First-principles data

Zr2GeTe2 [R-3m] by r2SCAN+rVV10 → E$_{exf}$ per unit area 25.3 meV/Å^2
cubic Ni$_3$CdN [No. 221] by r²SCAN → ΔE$_f$ -0.10 eV per atom
MgZn3Te4 [P-43m] by GGA-PBEsol → mean atomic volume 29.3 Å3/atom
vacancy-ordered double perovskite Cs$_2$WCl$_6$ by GGA-PBEsol (remark: without LO-TO splitting) → ω$_{max}$(Γ) 341 1/cm; vs measured: highest zone-centre phonon 345 cm⁻¹ (powder, Raman)
hexagonal Mo$_2$SbP [No. 187], on the lattice of Mo2AsP by GGA-PBE → average DOS within approximately ±0.2 eV of the Fermi level 0.515 states/eV per atom, mean magnitude of the group velocity on the Fermi surface 5.140 10⁵ m/s
tetragonal TaIrCo$_2$ [No. 123] by GGA-PBEsol → average DOS within approximately ±0.2 eV of the Fermi level 0.815 states/eV per atom, mean magnitude of the group velocity on the Fermi surface 3.112 10⁵ m/s, Voigt–Reuss–Hill shear modulus 164.5 GPa, isotropic Young's modulus in the Voigt–Reuss–Hill (VRH) scheme 417.0 GPa, second-order elastic constant C$_{11}$ 462.2 GPa, second-order elastic constant C$_{12}$ 256.2 GPa
Hf2IrB2 [P4/mbm] by r²SCAN → density ρ 14.77 g/cc, signed distance to the hull of all other phases (positive above) 74 meV/atom, cohesive energy 7.43 eV per atom, total DOS at the Fermi energy 0.35 per eV per atom
rhombohedral RbMgBe$_3$F$_9$ [No. 146] by r²SCAN → mean atomic volume 14.8 Å3/atom